r²SCAN run on Eu2O5Sc2 (Ima2) finished: volume = 14.6 Å3/atom
r²SCAN run on B2Ni2Ti (I4/mmm) finished: volume = 9.4 Å3/atom
r2SCAN+rVV10 run on MnSe3Th (Cmcm) finished: volume = 23.8 Å3/atom [measured: volume 23.95 Å³/atom (diffraction)]
HSEsol run on NiAs-type barium oxide (P63/mmc) finished: volume = 19.7 Å3/atom
PET-OMAD-S (machine-learned potential) run on AlAs3In2 (P-3m1) finished: volume = 21.1 Å3/atom
optB88-vdW run on body-centered cubic vanadium, (110) in-plane biaxial strain of -0.75% finished: volume = 13.3 Å3/atom [measured: unstrained V (Im-3m): volume 13.94 Å³/atom (diffraction)]
r²SCAN run on O5PV2 (P-1) finished: volume = 10.1 Å3/atom
r2SCAN+rVV10 run on AsH7Si7 (P1) finished: volume = 15.3 Å3/atom
r²SCAN run on Ge2Li3MgPd2 (R-3m) finished: volume = 14.8 Å3/atom
SevenNet-0 (machine-learned potential) run on AlAuI6K2 (P4/mmm) finished: volume = 39.6 Å3/atom
r²SCAN run on AuF6Rb3Si (P4/mbm) finished: volume = 20.8 Å3/atom
r²SCAN run on B2CuO6Ta (R-3) finished: volume = 9.9 Å3/atom
r²SCAN run on BaHgO2 (R-3m), (0001) in-plane biaxial strain of -1% finished: volume = 23.6 Å3/atom [measured: unstrained BaHgO2 (P6322): volume 20.59 Å³/atom (diffraction)]
PET-MAD-S 1.6 (machine-learned potential) run on Al2BInN4 (P-42m), uniaxial strain ε = -1% along [001] finished: volume = 10.2 Å3/atom
r2SCAN+rVV10 run on RbCuSe (Cmcm) finished: volume = 35.0 Å3/atom
PBEsol run on Ca3O12Si3Tb2 (Ia-3d) finished: volume = 12.3 Å3/atom
rev-vdW-DF2 run on potassium tantalate (Pm-3m), (001) in-plane biaxial strain of +1.5% finished: volume = 13.0 Å3/atom [measured: unstrained KTaO3 (Pm-3m): volume 12.69 Å³/atom (298 K, diffraction)]
HSE06 run on LiNbO3-type ZnSnO3 (R3c) finished: volume = 11.2 Å3/atom
r2SCAN+rVV10 run on Cs2Mg2O12S3 (P213) finished: volume = 13.5 Å3/atom
r2SCAN+rVV10 run on CuKMnSe2 (Cccm) finished: volume = 22.2 Å3/atom
optB86b-vdW run on S2Se2Tl2Zn (C2) finished: volume = 26.3 Å3/atom
PBE run on Cd2SSe (P-4m2) finished: volume = 27.9 Å3/atom
r²SCAN run on CaMgSi (Pnma) finished: volume = 26.2 Å3/atom [measured: volume 22.68 Å³/atom (100 K, diffraction)]
optB88-vdW run on BiSbSe6Si2 (R3) finished: volume = 27.4 Å3/atom